Simulation summary

ordered Hf0.25Zr0.25Ti0.5N in P4/mmm, tetragonal was studied in rVV10 (remark: doubtful: it includes the strain energy of another functional's geometry), where its heat of formation equals -1.72 eV atom⁻¹.
Al2BP3 in P3m1, trigonal was studied in DFT (PBEsol), where its cell volume per atom equals 17.5 Å³ per atom.
LiSrP in P4/nmm (gap: G0W0, wavelength: 589, thickness: 100) was studied in an independent-particle absorption spectrum (r2SCAN+rVV10, shifted to G0W0's gap), where its computed blueshift of the optical absorption onset from the electronic band gap equals 0.00 eV, its refractive index at 589 nm equals 2.88 and its birefringence Δn at 589 nm equals 0.099.
Ba2Cu2USe5 in C2/m, monoclinic was studied in r2SCAN+rVV10, where its magnetic moment per atom equals 0.20 Bohr magnetons per atom.
TmAg3Zn2 in C222_1, orthorhombic was studied in DFT (r2SCAN) (remark: 4f moments left out), where its magnetic moment per atom equals 0.00 Bohr magnetons per atom.
Within MACE-MPA-0 (machine-learned potential), karrooite (MgTi2O5) in Cmcm, orthorhombic is found to have a heat of formation of -3.16 eV atom⁻¹. In experiments on it, the formation enthalpy is -2509 kJ/mol (298 K, NIST-JANAF thermochemical tables).
LuScInN3 in I4mm, tetragonal was studied in DFT (PBEsol), where its computed band gap equals 0.35 eV.
KLuP2S6 in P312, trigonal was studied in DFT (r2SCAN), where its cell volume per atom equals 27.4 Å³ per atom.
LaWO3 in R-3c, rhombohedral was studied in DFT (r2SCAN), where its computed minimum direct band gap equals 0.82 eV.
Within DFT (PBEsol), YGa2 in P6/mmm, hexagonal (biaxially strained by -1.5% in the (11-20) plane) is found to have a frequency of the lowest Γ-point optical mode (negative values denote imaginary frequencies) of 39.69 cm⁻¹.
LiZn in Pmma, orthorhombic was studied in PET-OMAD-S (machine-learned potential) (remark: doubtful: the cell and its end members may not have kept one structure), where its alloy formation energy referenced to the P63/mmc phases of lithium and zinc equals -155.9 meV/atom.
Within hybrid DFT (HSE06), Rb2ScInO4 in P2/m, monoclinic is found to have a computed band gap of 4.38 eV.
Na4MnPtS4 in Ibam, orthorhombic was studied in DFT (r2SCAN), where its largest atom-resolved magnetic moment equals 4.05 Bohr magnetons, its magnetization equals 0.00 T and its magnetic energy difference ΔE = E_other − EFM (lowest-energy other order) equals -1.8 meV per magnetic atom.
Within RPBE, TiMo in P2_1/m, monoclinic is found to have an electronic DOS in a window of about ±0.2 eV centered on the Fermi energy of 1.133 states/eV per atom and an average Fermi velocity of 3.281 10⁵ m/s.
Within DFT (PBE), alpha-GeTe in R3m (-2% biaxial strain in the (0001) plane) is found to have a computed band gap of 0.39 eV. Experiment gives unstrained GeTe (distorted rock salt, R3m) a band gap of 0.6 eV.
Within DFT (PBEsol), KNaSn2O3 in P1 is found to have a calculated density of 4.22 g/cc.
A neutral O vacancy (site 3 of 5) in SiO2 in C2 (24-atom cell, O-rich) was studied in DFT (LDA) (remark: doubtful: it includes the strain energy of another functional's geometry), where its defect formation energy equals 6.34 eV.
Within linear response in PBEsol, AuBi2 in Pa-3, cubic is found to have a λ of 0.76.
Within DFT (r2SCAN), OsPS in P2_1/c, monoclinic is found to have a cell volume per atom of 15.4 Å³ per atom.
Ga2AlN3 in I-4m2, tetragonal (biaxially strained by -0.5% in the (001) plane) was studied in hybrid DFT (HSE06), where its computed band gap equals 3.79 eV. When Ga2AlN3 (alloy, P63mc) is measured, the band gap is 4.09 eV (film, photoluminescence peak).
Within r2SCAN+rVV10, K2Ni3As3 in P-6m2, hexagonal is found to have a maximum plasma frequency of 4.94 eV and a plasma frequency ratio (largest/intermediate) of 5.5.
Ag2V4O11 in Cm, monoclinic was studied in DFT (r2SCAN), where its computed band gap equals 1.18 eV. In the lab, Ag2V4O11 (C2/m) shows a band gap of 2.0 eV (nanostructure, diffuse reflectance).
KRu2As2 in I4/mmm, tetragonal was studied in r2SCAN+rVV10, where its calculated density equals 6.18 g/cc, its formation energy with respect to competing phases equals -56 meV/atom, its crystal binding energy relative to isolated atoms equals 4.55 eV atom⁻¹ and its density of states at the Fermi level equals 0.48 per eV per atom.
Within hybrid DFT (HSE06), VBr3 in P-1 is found to have an electronic band gap at the HSE06 level of 2.26 eV.
Within DFT (PBEsol), B2 CsBr is found to have a cell volume per atom of 38.3 Å³ per atom.
InB5N5Sb in P3m1 was studied in rVV10, where its cell volume per atom equals 9.4 Å³ per atom.
InHfTaO6 in P-1, triclinic was studied in DFT (PBE), where its heat of formation equals -2.68 eV atom⁻¹.
rock salt HfN in Fm-3m, cubic was studied in DFT (r2SCAN), where its electrical resistivity of a square nanowire 8 nm wide at room temperature (r2SCAN) equals 21.9 μΩ-cm.
PbSe in Cmcm, orthorhombic was studied in hybrid DFT (HSE06), where its computed minimum direct band gap equals 1.33 eV. Experimentally, PbSe (rocksalt, Fm-3m) has a smallest direct gap of 0.29 eV (300 K).
Within a calculation of effective masses (r2SCAN on HSE06's structure, without spin-orbit coupling), ordered Ga0.8Al0.2Sb0.2P0.8 in Cm, monoclinic is found to have a minimum eigenvalue of the hole effective-mass tensor of 0.12 mₑ, a highest hole effective mass in any crystal direction of 18.14 mₑ, a splitting between the top two valence bands at the VBM of 1.29 eV, a smallest splitting between the lowest and next conduction bands near the conduction band minimum of 0.16 eV, a smallest separation ΔE_min to the next band for near-edge hole states of 0.43 eV and a direction-averaged effective mass of electrons or holes, whichever is heavier (r2SCAN) of 0.35 mₑ.
Cs2BrClF8 in Immm, orthorhombic was studied in DFT (r2SCAN), where its magnetic moment per atom equals 0.00 Bohr magnetons per atom.
Within VASP (mBJ), a 0.9-micron Ga2AsP layer with 1.5E16/cm³ doping (remark: an upper limit) is found to have a log₁₀ J_tun at breakdown of -20 A/cm².